Simulation summary

HSE06 hybrid DFT predicts that K2TlInSe4 [I-4] has a calculated electronic band gap of 1.68 eV.

r2SCAN meta-GGA gives SrNb2F11 [Ibam] a calculated electronic band gap of 0.00 eV.

DFT (PBEsol) gives Cd2Sn2As3Sb [P1] a calculated electronic band gap of 0.00 eV.

DFT (PBEsol) predicts that Cr3C2 [Cmcm] has a calculated electronic band gap of 0.00 eV. In experiments on Cr3C2 (Pnma), the band gap is 0 eV (metallic, no gap).

HSE06 hybrid DFT predicts that Ba2BiScO5 [Cmc2_1] has a calculated electronic band gap of 3.07 eV.

B3PW91 predicts that Mg2HfTiN4 [P2/m] (+1.5% uniaxial strain parallel to [001]) has a calculated electronic band gap of 2.02 eV.

DFT (PBEsol) gives Ga6N3P2As [Pmm2] a calculated electronic band gap of 0.00 eV.

optB88-vdW predicts that HfMo2Se2Te4 [P-6m2] has a calculated electronic band gap of 0.00 eV.

HSE06 hybrid DFT gives C13H8Cu2N3O4 [Cc] a calculated electronic band gap of 3.13 eV.

HSE06 hybrid DFT predicts that CuCd2GaSe4 [I-4] (-3.6% (110) biaxial strain) has a calculated electronic band gap of 1.17 eV.

r2SCAN+rVV10 gives Sr4SiP4 [P4_2/nmc] a calculated electronic band gap of 0.81 eV.

HSE06 hybrid DFT predicts that Na2Nb2MoS6 [R32] has a calculated electronic band gap of 1.50 eV.

r2SCAN meta-GGA gives CaPtP [P6_3/mmc] a calculated electronic band gap of 0.00 eV.

HSE06 hybrid DFT gives LiIn5S4Se4 [P-42m] (-2% uniaxial strain parallel to [110]) a calculated electronic band gap of 2.08 eV.

HSE06 hybrid DFT predicts that ZnGa2GeN4 [I-42m] has a calculated electronic band gap of 2.99 eV. Measurements on ZnGa2GeN4 (alloy, P63mc) find a band gap of 3.02 eV.

r2SCAN+rVV10+SOC gives Ga4AlInAs2Sb4 [C2] a calculated electronic band gap of 0.18 eV.

r2SCAN meta-GGA predicts that Y2Ru3Ge5 [Ibam] has a calculated electronic band gap of 0.00 eV.

MS1 predicts that Hf3P4 [I-43d] has a calculated electronic band gap of 0.00 eV.

SOGGA predicts that MnCoHfSi2 [I-4m2] has a calculated electronic band gap of 0.00 eV.

HSE06 hybrid DFT gives Na4HgP2 [R-3m] a calculated electronic band gap of 1.58 eV.

r2SCAN meta-GGA predicts that MgAgGa4 [F-43m] has a calculated electronic band gap of 0.00 eV.

HSE06 hybrid DFT gives a chemically disordered alloy of PbSe0.743Po0.257 [Fm-3m] a calculated electronic band gap of 0.70 eV.

HSE06 hybrid DFT gives NaLiCu2O4 [Cm] a calculated electronic band gap of 2.06 eV.

AM05 predicts that HgZn5S5Se [P3m1] (-2.4% axial strain along [0001] at fixed cross-section) has a calculated electronic band gap of 1.10 eV.